Calculated properties

A Hg_Zn^× center (site 2 of 2) in tetragonal mercury zinc sulfide Hg3Zn4S7 [I-4m2] (28-atom host supercell, chemical potentials taken from the elemental phases) was studied in LDA (remark: doubtful: it includes the strain energy of another functional's geometry), where its formation energy equals 0.88 eV.
Within rVV10, hexagonal HgO (uniaxial strain ε = +2.4% along [0001]) is found to have a lowest optical phonon at the zone centre (negative if imaginary) of 35.33 cm⁻¹.
Within HSE06, Ge on Si's site next to interstitial N in diamond cubic Si [Fd-3m] (remark: shallow levels aren't counted) is found to have a highest stable charge of 1 e and a lowest stable charge of -1 e.
N on O's site next to W on In's site in InGaZnO4 [P2/m] (an ordered alloy) was studied in r2SCAN (remark: N_O–W_In(+7) has rearranged away from the named sites; N_O–W_In(+7) may not be converged), where its metastable transition level above valence band (+7/+6) equals -0.39 eV.
Within r2SCAN, monoclinic strontium calcium oxide SrCa5O6(10-1) surface [C2/m] (outermost layer SrCa5O6, subsurface SrCa5O6) is found to have a filled surface states above valence top of 0.13 eV, an empty surface states below conduction bottom of 0.60 eV and a tensile surface stress averaged over directions of 2.0 N/m.
Within r2SCAN+U, triclinic Mn3OF5 [P1] is found to have an electrons per atom (filled shells, Mn 3d) of 5.0, a band centre from the valence band top (filled shells, Mn 3d) of -2.82 eV, an electrons per atom (filled shells, O 2p) of 5.1, a band centre from the valence band top (filled shells, O 2p) of -3.19 eV, an electrons per atom (filled shells, F 2p) of 5.7 and a band centre from the valence band top (filled shells, F 2p) of -5.14 eV.
Within r2SCAN+rVV10, monoclinic copper hafnium ruthenium sulfide Cu2HfRuS5 [C2] is found to have a largest atomic moment of 0.42 μB, a magnetisation of 0.00 T and a size of the spin polarisation at Fermi level of 3 %.
Within r2SCAN+D4, triclinic Pt3TiC32S16F48 [P-1] is found to have a density of 2.82 g/cm³ and an energy above competing phases of 226 meV/atom.
monoclinic C14H15ClO2 [P21] was studied in r2SCAN+rVV10, where its electron density of states mass equals 8.2 m_e, its effective density of conduction states at 300 K equals 5.9e+20 per cm³, its distance to the next conduction band equals 0.00 eV, its hole mass equals 13 m_e, its hole density of states mass equals 12 m_e and its effective density of valence states at 300 K equals 1.1e+21 per cm³.
A P_i center in zinc blende GaAs [F-43m] was studied in r2SCAN with HSE06 band edges, where its transition level above valence band (0/-1) equals 0.97 eV and its transition level below conduction band (0/-1) equals 0.38 eV.
Within r2SCAN+rVV10, tetragonal potassium lithium mercury telluride KLiHgTe2 [I-4m2] is found to have an energy above hull of 0.0 meV/atom, a cohesive energy of 2.51 eV/atom, a density of 5.48 g/cm³ and a formation energy with spin-orbit coupling of -0.860 eV/atom.
trigonal ordered MoTe1.5Se0.5(0001) surface [P3m1] was studied in r2SCAN+rVV10, where its surface energy equals 0.20 J/m².
orthorhombic Al2GeO5 [Cmcm] was studied in r2SCAN, where its electrons per atom (filled shells, O 2p) equals 5.1 and its band centre from the valence band top (filled shells, O 2p) equals -2.50 eV.
Within HSE06 + SOC, holes in CaCu2O2 [I41/amd] is found to have a Seebeck coefficient at 900 K (doping 1e+18 per cm³) of 837 μV/K, a Seebeck coefficient at 900 K (doping 1e+19 per cm³) of 638 μV/K, a Seebeck coefficient at 900 K (doping 1e+20 per cm³) of 440 μV/K and a Seebeck coefficient at 900 K (doping 1e+21 per cm³) of 245 μV/K.
Within r2SCAN, weberite-type La3TaO7 [Cmcm] is found to have an electrons per atom (filled shells, La 5d) of 1.1, a band centre from the valence band top (filled shells, La 5d) of -2.11 eV, an electrons per atom (filled shells, La 4f) of 0.2, a band centre from the valence band top (filled shells, La 4f) of -1.06 eV, an electrons per atom (filled shells, Ta 5d) of 2.3 and a band centre from the valence band top (filled shells, Ta 5d) of -3.35 eV.
Ni2RhPdSi2 [P4mm] was studied in r2SCAN, where its mean Bader charge (Ni) equals -0.28 e, its mean Bader charge (Rh) equals -0.46 e, its mean Bader charge (Pd) equals -0.39 e and its mean Bader charge (Si) equals 0.71 e.
Within r2SCAN, hexagonal molybdenum nitride MoN2 [P63/mmc] is found to have a bulk modulus of 349 GPa. Experiment gives MoN2 (3-layer polytype, R3m) a bulk modulus of 77 GPa (powder, 300 K, synchrotron XRD in diamond-anvil cell).
Sr7Bi8Ru6O42 [P3] was studied in r2SCAN, where its bulk modulus equals 90 GPa.
Within TPSS, cubic intermetallic RhRu [Pm-3m] (at the lattice parameters of RhAl) is found to have a density of states within about 0.2 eV of the Fermi level of 2.057 states/eV per atom and a mean Fermi velocity of 3.135 10⁵ m/s.
Within r2SCAN+U, monoclinic Ag2Ni2SbO6 [C2/m] is found to have a plasma frequency of 0.69 eV, a rms Fermi velocity of 0.95 ×10⁵ m/s, a resistivity times mean free path of 114 ×10⁻¹⁶ Ω m², a lowest plasma frequency of 0.51 eV, a highest plasma frequency of 0.82 eV and a resistivity times mean free path along best axis of 94.3 ×10⁻¹⁶ Ω m².
Within r2SCAN, monoclinic intermetallic CaLaY4 [C2/m] is found to have an electrons per atom (filled shells, La 5d) of 2.6, a band centre from the Fermi level (filled shells, La 5d) of -0.93 eV, an electrons per atom (filled shells, La 4f) of 0.1, a band centre from the Fermi level (filled shells, La 4f) of -0.58 eV, an electrons per atom (filled shells, Y 4d) of 2.0 and a band centre from the Fermi level (filled shells, Y 4d) of -0.92 eV.
rhombohedral potassium plutonium palladium hydride K2PuPd3H12 [R-3m] was studied in r2SCAN, where its resistivity times mean free path along worst axis equals 539 ×10⁻¹⁶ Ω m² and its spin polarisation of current equals -31 %.
Hf3SnC2 MAX phase was studied in r2SCAN, where its plasma frequency equals 4.67 eV, its rms Fermi velocity equals 7.03 ×10⁵ m/s, its resistivity times mean free path equals 17.5 ×10⁻¹⁶ Ω m², its lowest plasma frequency equals 4.08 eV, its highest plasma frequency equals 4.94 eV and its resistivity times mean free path along best axis equals 16.5 ×10⁻¹⁶ Ω m².
Sr4In3 [R-3] was studied in r2SCAN, where its mean Bader charge (Sr) equals 1.23 e and its mean Bader charge (In) equals -1.63 e.
hexagonal potassium zinc arsenide KZnAs [P63/mmc] was studied in r2SCAN+rVV10, where its mean Bader charge (K) equals 0.76 e, its mean Bader charge (Zn) equals 0.36 e and its mean Bader charge (As) equals -1.13 e.
tetragonal intermetallic Au7Al [I4/mmm] was studied in r2SCAN, where its formation energy equals -0.11 eV per atom.
Within r2SCAN with HSE06 band edges, a Mg_Al center in huntite-type YAl3(BO3)4 (remark: further charges may be stable) is found to have a transition level above valence band (0/-1) of 1.75 eV and a transition level below conduction band (0/-1) of 5.62 eV.
Within MACE-MPA-0 (machine-learned potential), rhombohedral intermetallic Ti2W3 [R-3m] is found to have a lowest optical phonon at the zone centre (negative if imaginary) of 138.6 cm⁻¹.
Within r2SCAN+rVV10, monoclinic BaAlBrCl4 [C2/m] is found to have a band centre from the valence band top (filled shells, Cl 3p) of -2.79 eV.
tetragonal CaZnSbF [P4/nmm] was studied in HSE06 + SOC, where its undoped conductivity over relaxation time (a, 600 K) equals 0.0070 ×10¹⁸ per Ω m s and its undoped conductivity over relaxation time (a, 900 K) equals 0.15 ×10¹⁸ per Ω m s.
Within r2SCAN+D3(BJ), ZnAl2O4 spinel (uniaxially strained by -2.25% along [111], zero transverse strain) is found to have a lowest optical phonon at the zone centre (negative if imaginary) of 198.4 cm⁻¹, a mean electronic relative permittivity of 3.197, a long-wavelength refractive index (mean over directions) of 1.788 and a birefringence (extraordinary less ordinary index) of -0.013. Experiment gives unstrained ZnAl2O4 (spinel, Fd-3m) a refractive index of 1.805 (at 589 nm, artificial).
orthorhombic intermetallic YbFe2Al10 [Cmcm] was studied in r2SCAN, where its elastic constant (C44) equals 77.0 GPa, its elastic constant (C55) equals 73.6 GPa and its elastic constant (C66) equals 65.1 GPa.